DFT results

Compound, Symmetry, Case, Method, Remark, Result, lab value
P63mc indium nitride (0001)A with a P63/mmc zinc(0001) overlayer, -, -, r²SCAN+rVV10 with HSE06 band edges, this method failed a lab check: a barrier's change between two metals on one substrate, electron barrier -0.66 eV; hole barrier 1.35 eV, -
Ga3AlNSb3, "R3m, No. 160", -, OFR2, -, density of states within about 0.2 eV of the Fermi level 0.157 states/eV per atom, -
Fe2Al, "Cmcm, No. 63", -, r2SCAN, -, elastic constant (C11) 158 GPa; elastic constant (C12) 149 GPa; elastic constant (C13) 135 GPa; elastic constant (C22) 248 GPa; elastic constant (C23) 52.9 GPa; elastic constant (C33) 231 GPa, -
BaSrNH, "Cm, No. 8", -, PBEsol, doubtful, electron effective mass 0.37 electron masses, -
copper germanium telluride, "P1, No. 1", -, r²SCAN+rVV10, -, "electrons per atom (filled shells, Cu 3d) 9.8; band centre from the Fermi level (filled shells, Cu 3d) -2.76 eV; electrons per atom (filled shells, Ge 4s) 1.5; band centre from the Fermi level (filled shells, Ge 4s) -9.64 eV; electrons per atom (filled shells, Ge 4p) 2.4; electrons per atom (filled shells, Te 5s) 1.8", -
TiRuGa, "I4mm, No. 107", -, r2SCAN, -, nearest neighbours (Ti–Ru) 2.63 Å; nearest neighbours (Ru–Ga) 2.66 Å, -
HfVGe, I4/mmm, -, r2SCAN, -, shear modulus 89.1 GPa; Young's modulus 221 GPa; Poisson ratio 0.24; density 10.1 g/cm³; hydrostatic bulk modulus 141 GPa; universal anisotropy index 1.4, -
BSiPN4, "R3, No. 146", +1.5% isotropic strain within the (10-10) plane, PBEsol, without LO-TO splitting, highest zone-center phonon 1310 cm⁻¹, -
RbNaHfF6, "P-31c, No. 163", -, r2SCAN, -, theoretical least direct gap slope with log volume -1.95 eV; hydrostatic bulk modulus 20.7 GPa, -
Cmcm V2B3(010) on P4/nmm LaCuOSe(100), -, -, r²SCAN+rVV10, -, shortest distance across 2.13 Å; interface dipole 1.60 eV, -
Y2NiB10, "Pbam, No. 55", -, r2SCAN, -, magnetic moment 0.00 μB per atom, -
Sr3Cu9Ga2, "Immm, No. 71", -, r2SCAN, -, states at the Fermi level per eV per atom of its element (Sr 4d) 0.42; states at the Fermi level per eV per atom of its element (Cu 3d) 0.098; states at the Fermi level per eV per atom of its element (Ga 4s) 0.046; states at the Fermi level per eV per atom of its element (Ga 4p) 0.74, -
Ba4Mg(CN2)4F2, "P21/c, No. 14", -, r2SCAN, -, strongest infrared line 2079 cm-1; strongest infrared line's intensity 3295 km/mol; total infrared intensity 13785 km/mol; highest polar longitudinal frequency 2135 cm-1, -
Mn2Co4AlGe, P4/mmm, 1 + 1 superlattice, WC, -, formation energy -0.32 eV per atom, -
MgBeGe2P4, "I-4, No. 82", +2% isotropic strain within the (110) plane, HSE06, -, volume 20.2 Å³ per atom, -
BaPd3Al5, Cmcm, -, r2SCAN, -, nearest neighbours (Pd–Al) 2.46 Å; nearest neighbours (Ba–Pd) 3.52 Å, -
rutile tin dioxide, "P42/mnm, No. 136", (F_O + Sb_Sn) complex, HSE06, -, binding energy (positive if they attract) (F_O(+1) + Sb_Sn(+1) → F_O–Sb_Sn(+2)) -0.62 eV, -
SiGe, "R-3m, No. 166", +0.75% isotropic strain within the (0001) plane, PBEsol on HSE06 bands+SOC, -, "electron mobility at 300 K (mean over directions) 930.3 cm²/(V s); electron mobility at 300 K (in the strained plane, on average) 979.0 cm²/(V s); electron mobility at 300 K (normal to the strained plane) 832.8 cm²/(V s)", -
C6H4N2O7U, "C2, No. 5", -, r2SCAN, -, r2SCAN gap without the coupling 2.53 eV, -
Bi2ZnPdO6, R3, -, r2SCAN, -, mean longitudinal polar phonon 42 meV, -
BaSr2Zn2, "C2/c, No. 15", -, r2SCAN, -, field gradient Vzz (Ba) -10.3 ×10²¹ V/m²; field gradient's asymmetry (Ba) 0.67; quadrupole coupling size (Ba) 58.6 MHz; highest NQR line (Ba) 31.4 MHz; field gradient Vzz (Sr) 2.72 ×10²¹ V/m²; field gradient's asymmetry (Sr) 0.70, -
GaAlP2, "P-4m2, No. 115", [100] axis strained uniaxially by +3%, PBEsol+D3(BJ), -, volume 20.4 Å³ per atom, -
RbAgYBr6, "C2, No. 5", -, r²SCAN+rVV10 shifted to the HSE06 gap, -, refractive index at long wavelengths 2.01; electronic permittivity 4.02; refractive index at 589 nm 1.77; birefringence at long wavelengths 0.344; birefringence at 589 nm 0.541; onset of direct absorption at 1 per μm 1.26 eV, -
WMoN2, "P3m1, No. 156", -, HISS+SOC, -, density of states within about 0.2 eV of the Fermi level 0.409 states/eV per atom; mean Fermi velocity 3.936 10⁵ m/s, -
Zr3Rh2PdAl3, P-62m, -, r2SCAN, -, volume 17.3 Å³ per atom, -
CuSiO3, Pmma, -, HSE06, not the ground state; doubtful, theoretical widest gap near the Fermi level 3.795 eV, "CuSiO3 (dehydrated dioptase, R-3): band gap = 3.52 eV (powder, 300 K, UV-VIS reflectance)"
TiMo3, "Immm, No. 71", -, r2SCAN, -, colour CIELAB (L*) 83; colour CIELAB (a*) 1; colour CIELAB (b*) 2; colour CIELAB (C*) 2, -
CaCu2Al2, "I4/mmm, No. 139", -, r2SCAN, -, "electrons per atom (filled shells, Cu 3d) 9.8; band centre from the Fermi level (filled shells, Cu 3d) -3.41 eV; electrons per atom (filled shells, Al 3p) 2.6; band centre from the Fermi level (filled shells, Al 3p) -2.99 eV", -
Imma nickel ferrite (100) [spinel (110)]/Fd-3m cobalt aluminate (110) stack, -, -, r²SCAN+rVV10, -, work of separation 4.26 J/m²; shortest distance across 1.88 Å; interface dipole -0.36 eV, -
LaMo2Si2C, "P4/mmm, No. 123", -, r2SCAN, -, formation energy -0.54 eV per atom, -
Ca5LaPt6, "Cmmm, No. 65", -, r2SCAN, -, nearest neighbours (Ca–Pt) 3.00 Å; nearest neighbours (La–Pt) 3.02 Å, -
Pa3N4Te, "R-3m, No. 166", -, r2SCAN, -, largest atomic moment 0.24 μB; magnetisation 0.00 T; lead of parallel spins over the best other order -2 meV per magnetic atom, -